Computed values

* Ba2Sc2O5 (P4/mmm), at 6 GPa: rigid-ion Morse (force field) volume 15.1 Å³/atom
* ordered FeAl0.75Ga0.25Ge (I4mm): r²SCAN volume 14.1 Å³/atom
* LaAg3Ga3 (P2_1/m): r²SCAN volume 19.9 Å³/atom
* Ca3Zn3Al9Te20 (R3): r²SCAN volume 32.4 Å³/atom
* AgGe4Te5 (I4/mmm): r2SCAN+rVV10 volume 25.6 Å³/atom
* ScPo (P63/mmc): PBEsol volume 26.9 Å³/atom; vs expt.: volume 26.50 Å³/atom (diffraction)
* ZnO (P42/mnm): PBEsol volume 12.3 Å³/atom; vs expt.: ZnO (P63mc): volume 11.90 Å³/atom (293 K, diffraction)
* Hf2Zr2N3 (C2/m): r²SCAN volume 13.5 Å³/atom
* Ba2ZrSnO6 (Fm-3m), at 1.5 GPa: PBEsol volume 14.1 Å³/atom
* Li2PbTcCl8 (P-1): r2SCAN+rVV10 volume 24.2 Å³/atom
* lithiowodginite (LiTa3O8): PBEsol volume 11.4 Å³/atom; vs expt.: volume 11.41 Å³/atom (diffraction)
* ordered PbGe0.4Sn0.6 (Imm2), +1% biaxial strain in the (010) plane: PET-MAD-S 1.6 (machine-learned potential) volume 36.2 Å³/atom
* K2CaSnO4 (P2/m): r²SCAN volume 15.0 Å³/atom
* Ba14SrPt (Amm2): r²SCAN volume 60.9 Å³/atom
* ordered Sr0.5Ca1.5Ge (Pmc2_1): r²SCAN volume 29.2 Å³/atom
* ScNi4In (F-43m): PBEsol volume 13.1 Å³/atom